Experiments find that C7H8 (P-1, 60 atoms per cell, 293 K, diffraction) has a unit cell volume of 528 Å³.
Experiments find that NdMo6Se8 (rhombohedral, R-3, 45 atoms per cell, hexagonal axes) has a unit cell volume of 927 Å³.
Experiments find that Co3Si (P63/mmc, 8 atoms per cell, powder) has a unit cell volume of 87 Å³.
Experiments find that C8H7CoN3O2S2 (P-1, 46 atoms per cell, 298 K, diffraction) has a unit cell volume of 575 Å³.